{"compound": "GaTe1−xSex (x = 0.75)", "space_group": "P6_3/mmc, No. 194", "system": "random solid solution", "method": "r²SCAN+rVV10", "mixing energy [meV/atom]": 11.5, "interaction parameter [eV per shared site]": 0.122, "density [g/cm³]": 5.10, "volume above Vegard's law [%]": 0.8}
{"compound": "SrCaMg2Sn2", "space_group": "P3m1, No. 156", "system": "mobile electrons", "method": "HSE06 + spin-orbit coupling", "Seebeck coefficient at 600 K (doping 1e+18 per cm³) [μV/K]": -41, "Seebeck coefficient at 600 K (doping 1e+19 per cm³) [μV/K]": -42, "Seebeck coefficient at 600 K (doping 1e+20 per cm³) [μV/K]": -47, "Seebeck coefficient at 600 K (doping 1e+21 per cm³) [μV/K]": -42}
{"compound": "Ca4Cl3FAt4", "space_group": "I-42m, No. 121", "method": "r²SCAN+rVV10+SOC", "calculated band gap [eV]": 2.88}
{"compound": "Ir2PdAl3", "space_group": "P4/mmm, No. 123", "method": "DFT-r2SCAN", "bulk modulus [GPa]": 216}
{"compound": "Ni(VO)2(PO4)2", "space_group": "P2_1/c, No. 14", "method": "r²SCAN+U shifted to the HSE06 gap", "refractive index at long wavelengths": 1.91, "electronic permittivity": 3.63, "refractive index at 589 nm": 1.95, "birefringence at long wavelengths": 0.223, "birefringence at 589 nm": 0.252, "Abbe number": 27}
{"compound": "Ga4BiAs3", "space_group": "Amm2, No. 38", "system": "hole carriers", "method": "r²SCAN + spin-orbit coupling", "remark": "The undoped crystal's own electrons and holes change the coefficient by 10 μV/K or more up to 10¹⁹ per cm³ at 300 K, up to 10²⁰ at 600 K and up to 10²⁰ at 900 K, and the second set's often at heavier doping and lower temperature too. Those values, of which some even have their sign reversed, hang on the overlap, and on giving electrons and holes the same relaxation time. r2SCAN can close a real gap. HSE06 gives these bands a gap of 0.04 eV", "Seebeck coefficient at 300 K (doping 1e+18 per cm³) [μV/K]": 13, "Seebeck coefficient at 300 K (doping 1e+19 per cm³) [μV/K]": 74, "Seebeck coefficient at 300 K (doping 1e+20 per cm³) [μV/K]": 66, "Seebeck coefficient at 300 K (doping 1e+21 per cm³) [μV/K]": 16}
{"compound": "TlMgAsI6", "space_group": "P312, No. 149", "method": "r²SCAN+rVV10", "volume [Å³/atom]": 39.3}
{"compound": "ScNb3Mn4Be4", "space_group": "Pmm2, No. 25", "method": "DFT-r2SCAN", "volume [Å³/atom]": 13.3}
{"compound": "SnGe2Te3", "space_group": "P-3m1, No. 164", "method": "r²SCAN+rVV10", "field gradient Vzz (Sn) [×10²¹ V/m²]": -0.85, "field gradient's asymmetry (Sn)": 0.00, "field gradient Vzz (Ge) [×10²¹ V/m²]": -0.56, "field gradient's asymmetry (Ge)": 0.00, "quadrupole coupling size (Ge) [MHz]": 2.64, "highest NQR line (Ge) [MHz]": 0.439}
{"compound": "Sc2Mn4Al3C3", "space_group": "C2/c, No. 15", "method": "DFT-r2SCAN", "states at the Fermi level [per eV per atom]": 0.37}
{"compound": "PbFePuO5", "space_group": "C2/c", "method": "r²SCAN+U", "energy above hull [meV/atom]": 98, "density [g/cm³]": 7.85, "formation energy with spin-orbit coupling [eV/atom]": -2.189}
{"compound": "IrP3O9", "space_group": "P-1, No. 2", "system": "evaluated at temperature T = 300 K", "method": "DFT-r2SCAN", "lattice thermal conductivity [W/(m K)]": 6.1, "isotopically pure lattice thermal conductivity [W/(m K)]": 6.1, "lattice thermal conductivity in 100 nm grains [W/(m K)]": 3.8, "lattice thermal diffusivity [mm²/s]": 3.3, "isochoric heat capacity [MJ/(m³ K)]": 1.82, "heat capacity weighted anharmonic linewidth percent of frequency": 1.4}
{"compound": "Bi4Al7CrO18", "space_group": "P2, No. 3", "method": "r²SCAN+U", "volume [Å³/atom]": 12.1}
{"compound": "Pb2SnSTe2", "space_group": "P3m1, No. 156", "system": "under an applied pressure of 3 GPa", "method": "LDA (VWN)", "calculated band gap [eV]": 0.18}
{"compound": "WSeS", "space_group": "P-6m2", "experiment": "WSeS (alloy, P63/mmc): optical gap 1.77 eV (1 layer, micro-photoluminescence peak)", "method": "DFT-HSE06", "calculated least direct gap [eV]": 1.26}
{"compound": "ZrGeTe", "space_group": "P4/nmm", "method": "DFT-r2SCAN", "elastic constant (C11) [GPa]": 169, "elastic constant (C12) [GPa]": 39.0, "elastic constant (C13) [GPa]": 18.8, "elastic constant (C33) [GPa]": 21.5, "elastic constant (C44) [GPa]": 23.7, "elastic constant (C66) [GPa]": 75.3}
{"compound": "In3Ga4Sn4", "space_group": "Amm2, No. 38", "method": "DFT-r2SCAN", "states at the Fermi level [per eV per atom]": 0.44}
{"compound": "ZrSnSe4", "space_group": "P2/m, No. 10", "method": "r²SCAN+rVV10", "density [g/cm³]": 5.57, "energy above competing phases [meV/atom]": 62, "cohesive energy [eV/atom]": 4.32, "states at Fermi level [per eV per atom]": 0.13}
{"compound": "CeGdCu2O2Se2", "space_group": "P4mm", "method": "DFT-r2SCAN", "electron mass (in the ab plane) [m_e]": 0.88}
{"compound": "Ag2ZrF6", "space_group": "C2/c, No. 15", "method": "r²SCAN shifted to the HSE06 gap", "refractive index at long wavelengths": 1.68, "electronic permittivity": 2.81, "refractive index at 589 nm": 1.69, "birefringence at long wavelengths": 0.038, "birefringence at 589 nm": 0.041, "Abbe number": 56}
{"compound": "C15H17NO2S", "space_group": "P-1, No. 2", "method": "r²SCAN+rVV10", "distance to the next valence band [eV]": 0.01}
{"compound": "Nb2Rh9Cu", "space_group": "P4/mmm, No. 123", "method": "DFT-r2SCAN", "states at the Fermi level per eV per atom of its element (Nb 4d)": 0.54, "states at the Fermi level per eV per atom of its element (Rh 4d)": 0.84, "states at the Fermi level per eV per atom of its element (Cu 3d)": 0.43}
{"compound": "Ni4Si", "space_group": "Cmmm, No. 65", "method": "DFT-r2SCAN", "density of states within about 0.4 eV of the Fermi level [states/eV per atom]": 0.998}
{"compound": "GeSeS", "space_group": "Pc, No. 7", "system": "(11-1)-oriented surface", "method": "r²SCAN+D4", "remark": "perhaps lowered by a distortion", "surface energy [J/m2]": 0.41}